Computed values

In6AlPSb6 (P1), neutral Al-on-Sb antisite (site 4 of 6), 28-atom cell, from the pure elements
functional: r2SCAN
remark: doubtful
formation enthalpy: 2.12 eV

VTa5 (P4/mmm, no. 123), -1.5% uniaxial deformation along [110]
functional: PET-OMat-S (machine-learned potential)
lowest optical phonon frequency at Γ (imaginary shown as negative): 46.92 1/cm

Ir4Fe (I4/m, no. 87), (110) surface plane, terminated by a half-occupied layer of Fe over Ir
functional: r2SCAN
site-projected magnetic moment of the outermost Fe atoms: 3.34 Bohr magnetons

Zn4MgSe5 (R3m, no. 160)
functional: B3LYP+SOC
theoretical band gap: 2.37 eV

BaCuSe2O6 (C2/c, no. 15)
functional: r²SCAN and HSE06
frequency of the most intense IR-active phonon: 661 1/cm
highest infrared intensity among the vibrational modes: 1787 km/mol
total infrared absorption intensity: 4929 km/mol
highest polar longitudinal optical phonon frequency: 846 1/cm

Mo2O5 (Pmmn, no. 59)
functional: r²SCAN+U+rVV10
average phonon frequency of the Mo atoms: 270 1/cm
average phonon frequency of the O atoms: 450 1/cm

ZnAuCuNb (P4mm, no. 99)
functional: r2SCAN
modulus of elasticity in shear: 44.3 GPa
elastic modulus: 121 GPa
Poisson ratio: 0.37
ρ: 11.6 g/cm³
modulus of hydrostatic compression: 158 GPa
universal elastic anisotropy index: 2.5

BiCrO4 (Fddd)
functional: r²SCAN+U
O 2p orbital occupancy per atom: 4.8
EF-referenced center of mass of the occupied O 2p partial DOS: -4.32 eV

amorphous Si49.5Al40.5Sr10 oxynitride with 30% N
functional: HSE06
remark: a learned potential made the glass
theoretical electronic band gap taking tail states into account: 4.34 eV

Mo2W (P-1, no. 2)
functional: MVS
average DOS within approximately ±0.2 eV of the Fermi level: 0.509 states/eV per atom

Zn4Ag3MgBa2 (P-4m2, no. 115)
functional: r2SCAN
average DOS within approximately ±0.4 eV of the Fermi level: 0.552 states/eV per atom

GaPtO2 (P63/mmc, no. 194)
functional: r2SCAN
atomic volume: 11.2 A^3/atom

WMo3Te2Se2S4 (P3m1)
functional: r²SCAN+rVV10
reflectivity for light of wavelength 450 nm: 44 %
reflectivity for light of wavelength 550 nm: 42 %
reflectivity for light of wavelength 633 nm: 40 %
reflectivity for light of wavelength 650 nm: 40 %

TaIBr3 (Immm, no. 71)
functional: r²SCAN+rVV10
density-of-states mass of conduction electrons: 3.0 m₀
NC (300 K): 1.3e+20 cm^-3
splitting between the lowest and second-lowest conduction bands: 0.37 eV
hole eff. mass: 6.9 m₀
density of states effective mass of holes: 14 m₀
hole effective density of states (Nv) at 300 K: 1.3e+21 cm^-3

Hf4CoNi (I422)
functional: r2SCAN
absolute value of eQV_zz/h at the cobalt nucleus: 11.1 MHz
frequency of the uppermost Co NQR line: 2.38 MHz
main component Vzz of the EFG tensor at Ni: 0.19 ×10²¹ V/m²
EFG asymmetry parameter η at the Ni site: 0.00
absolute value of eQV_zz/h at the nickel nucleus: 0.760 MHz
frequency of the uppermost Ni NQR line: 0.380 MHz

BaCaO2 (Pnma), interstitial O
functional: r²SCAN with HSE06 band edges
remark: further charges may be stable
trap level Et − Ev (0/-2): 2.00 eV
trap depth Ec − Et (0/-2): 2.27 eV

MoW2Se2S4 (P-6m2, no. 187), point defect N_S, 2h (1/3, 2/3, z) site with z = 0.41, growth conditions minimizing the defect formation energy
functional: r²SCAN+rVV10 with HSE06 band edges
midgap formation energy: 1.12 eV

θ-Al2O3 (C2/m, no. 12)
functional: Boltzmann equation in the hybrid HSE06
HSE06 coherence fraction κC/(κP + κC) at 300 K: 1.22 %
ratio of κL along the most conductive direction to that along the least conductive at 300 K (Boltzmann transport, HSE06): 1.78
lattice thermal conductivity along the least conductive direction at 300 K (BTE, HSE06): 27.44 W/m·K
mean fractional phonon linewidth ⟨Γ/ω⟩ at T = 300 K from HSE06: 0.7 %
average lattice thermal conductivity at 300 K from the Boltzmann transport equation (HSE06): 36.92 W/m·K
measured: Al2O3 (α, R-3c): thermal conductivity 30 W/(m K) (298 K)

Fm-3m TbN(100) on P42/mnm SnO2(100)
functional: r²SCAN+rVV10
work of separation W_sep: 1.01 J/m²
shortest nearest-neighbor distance across the interface: 2.44 Å
dipole potential step across the interface: -2.33 eV

Ga3Pd4La2 (Cmce, no. 64)
functional: r2SCAN
real part of the relative permittivity at 633 nm: -3.1
imaginary part of the dielectric function at 633 nm: 17

CsTlPb2Cl6 (Amm2)
functional: r²SCAN+rVV10 shifted to the HSE06 gap
refractive index na at 589 nm: 2.07
real part of the refractive index for E ∥ b at 589 nm: 2.02
refractive index along the c axis at 589 nm: 2.05

BaTiO3(100) [P4mm]/PtGeSe(100) [Pca21] stack
functional: r²SCAN+rVV10
shortest nearest-neighbor distance across the interface: 1.80 Å

palmierite-type V2Sr3O8, biaxially strained by +3% in the (0001) plane
functional: HSE06
theoretical band gap: 5.32 eV
measured: unstrained V2Sr3O8 (R-3m): optical gap 3.75 eV (powder, diffuse reflectance edge)

CrCuSrS3 (Cmcm, no. 63), at a temperature of 600 K
functional: r2SCAN
phonon frequency below which 50% of the heat is carried for a grain size of 100 nm: 73 1/cm
phonon frequency below which 90% of the heat is carried for a grain size of 100 nm: 181 1/cm